Computed values

compound, space group, system, observed, functional, remark, result
Ba1 O6 Rh1 Sc1, P-31c, biaxially strained by -3% in the (0001) plane, -, BEEF-vdW, -, largest local magnetic moment (spin contribution) 0.916 Bohr magnetons
Bi2 I1 O4 Tm1, P4/mmm, -, -, HSEsol, -, largest local magnetic moment (spin contribution) 1.973 Bohr magnetons
Cu1 O6 V2, P-1, -, "ordered moment 0.72 μB (triclinic, for Cu, 0 K, powder neutron diffraction with NMR extrapolation)", rMS-RPBEl, -, largest local magnetic moment (spin contribution) 0.624 Bohr magnetons
Cu1 F6 Si1, P-1, cell parameters taken from CuGeF6, -, DFT (PBEsol), -, largest local magnetic moment (spin contribution) 0.754 Bohr magnetons
As1 Ga2 In1 N2, P3m1, "neutral Ga vacancy (next to 4 N), 48 atoms per supercell", -, r2SCAN meta-GGA, -, largest local magnetic moment (spin contribution) 0.198 Bohr magnetons
Fe1 K1 La2 O6, R-3, -, -, PBEsol+U, -, largest local magnetic moment (spin contribution) 2.890 Bohr magnetons
Cr1 O6 Sn2, P42/mnm, "ε_[110] = -1.6%, uniaxial", -, v2-sregTM, -, largest local magnetic moment (spin contribution) 1.945 Bohr magnetons; median optical transition energy 4.904 eV
Pd3 Sb4 U3, I-43d, -, -, PBEsol+U, -, largest local magnetic moment (spin contribution) 2.066 Bohr magnetons
F6 Re1 Sr1, R-3, -, -, vdW-DF, -, largest local magnetic moment (spin contribution) 2.221 Bohr magnetons
Br6 Cd1 Mn2, -, sheet, -, r2SCAN meta-GGA, -, largest local magnetic moment (spin contribution) 4.624 Bohr magnetons
Ag1 Cu4 Dy1, F-43m, "(111) in-plane biaxial strain of +2%, no out-of-plane cell relaxation", -, DFT (PBEsol), -, largest local magnetic moment (spin contribution) 4.753 Bohr magnetons; half-trace of the in-plane stress tensor (compression negative) 4.728 GPa
CrAlF6, P4/mmm, P4/mmm order with 33% unlike pairs, -, HLE17, -, largest local magnetic moment (spin contribution) 2.876 Bohr magnetons
TiVO4, Pmc21, -, -, r2SCAN meta-GGA, -, largest local magnetic moment (spin contribution) 0.800 Bohr magnetons
Ca2 Mn1 O3, Immm, "ε_[010] = +2.4%, uniaxial", -, HSE06 hybrid DFT, -, largest local magnetic moment (spin contribution) 4.560 Bohr magnetons
Mg2PN3, Cmc21, "Re substituting for Mg, 1 in 16", -, WC, "doubtful: differences from other cells or methods may come from unequal k-meshes, smearings or other settings", largest local magnetic moment (spin contribution) 1.972 Bohr magnetons
Al1 F5 V1, Immm, -, -, DFT (PBEsol), -, largest local magnetic moment (spin contribution) 2.582 Bohr magnetons
Mn2 O8 S1 Se1, Amm2, -, -, MS2, -, largest local magnetic moment (spin contribution) 4.455 Bohr magnetons
Ba1 Cr1 F6, R-3m, biaxially strained by -0.5% in the (0001) plane, -, r²SCAN+rVV10, -, largest local magnetic moment (spin contribution) 1.779 Bohr magnetons; strain energy 0.302 meV per atom; half-trace of the in-plane stress tensor (compression negative) -0.805 GPa
Pd2 Pu1 Si2, I4/mmm, -, -, HSE06 hybrid DFT, doubtful: the result may have an error that comes from the set-up or the analysis, largest local magnetic moment (spin contribution) 4.831 Bohr magnetons
CoPt3O6, Cmmm, at 2 GPa, -, r²SCANh, not the ground state, largest local magnetic moment (spin contribution) 2.716 Bohr magnetons
Cr1 Na1 S4 Ti1, Cm, -, -, PBEsol+SOC, -, largest local magnetic moment (spin contribution) 2.740 Bohr magnetons; largest magnitude of the atomic orbital moment μ_L 0.019 Bohr magnetons
elpasolite Cs2KCrF6, -, -, -, LDA (VWN), -, largest local magnetic moment (spin contribution) 2.532 Bohr magnetons